According to DFT (r2SCAN), Mg14CuAl (P-6m2, no. 187) has a volume of 21.0 Å³/atom. Experiment gives LiPd (Pm-3m) a volume of 13.31 Å³/atom (diffraction). According to DFT (LDA), B2 LiPd has a volume of 12.2 Å³/atom. In the lab, Cs2TeBr6 (Fm-3m) shows a volume of 35.85 Å³/atom (diffraction). According to PBEsol+D3(BJ)-ATM+SOC, vacancy-ordered double perovskite Cs2TeBr6 (Fm-3m) has a volume of 33.2 Å³/atom. At the DFT (r2SCAN) level, Li2Ga7 (R3m, no. 160) shows a volume of 18.9 Å³/atom. According to DFT (r2SCAN), Pb5Se3Te2 (Immm) (at 2 GPa) has a volume of 30.4 Å³/atom. At the DFT (r2SCAN) level, ScNbN2 (P63/mmc, no. 194) shows a volume of 10.8 Å³/atom. According to r2SCAN+rVV10, Hf2MoSnTe6S2 (P2/m) has a volume of 29.0 Å³/atom. Measurements on C12H12Br4CuN2 (P-1) at ambient pressure find a volume of 12.62 Å³/atom (120 K, diffraction). According to r2SCAN+D3(BJ), C12H12Br4CuN2 (P-1, no. 2) (P = 4 GPa) has a volume of 10.3 Å³/atom. At the r2SCAN+rVV10 level, CuMnIn2Se4 (I-42m, no. 121) shows a volume of 26.1 Å³/atom. According to DFT (r2SCAN), ordered SnSe1.5S0.5 (Fmm2, no. 42) has a volume of 25.1 Å³/atom. According to DFT (r2SCAN), TaV2Si6 (C222) has a volume of 13.2 Å³/atom. According to SevenNet-0 (machine-learned potential), Pb2CdTe3 (I4/mmm, no. 139) has a volume of 33.5 Å³/atom. At the DFT (r2SCAN) level, PdSi3 (Pmmn, no. 59) shows a volume of 14.8 Å³/atom. According to DFT (PBEsol), CsLuY2Zr2N6 (P-3m1, no. 164) has a volume of 14.5 Å³/atom. At the DFT (r2SCAN) level, BaSr2V2O8 (R-3m) shows a volume of 14.5 Å³/atom. At the r2SCAN+rVV10 level, Li4Ba3As4 (Immm) shows a volume of 24.0 Å³/atom. At the DFT (r2SCAN) level, Ge2NbO6 (P21/c) shows a volume of 14.7 Å³/atom. According to DFT (r2SCAN), WTa (Cmme, no. 67) has a volume of 16.9 Å³/atom. At the DFT (r2SCAN) level, Ag2GeSeS2 (Cc, no. 9) shows a volume of 23.4 Å³/atom. At the LAK level, LaYSiN2O2 (P3m1, no. 156) shows a volume of 17.1 Å³/atom. At the PET-OMAD-S (machine-learned potential) level, ordered Sr2Mg0.5Zn0.5Sb2 (Cm, no. 8) (biaxially strained by +1.5% in the (001) plane) shows a volume of 32.4 Å³/atom. According to DFT (r2SCAN), Ga2Al2BP5 (R3m) (+1.5% biaxial strain in the (10-10) plane) has a volume of 19.1 Å³/atom. According to Tersoff (force field), SiGe (P4322) has a volume of 21.3 Å³/atom. According to hybrid DFT (HSE06), Ca2RuBiO6 (Fm-3m, no. 225) has a volume of 14.2 Å³/atom.